formula & space group & experiment & theory & theoretical band gap E$_{g}$ [eV] \\
\hline
rhombohedral In$_{3}$AlO$_{6}$ & R3 & - & TASK & 3.46 \\
tetragonal AlAs & I4/mmm & AlAs (F-43m): band gap = 2.16 eV & HSE06 & 0.00 \\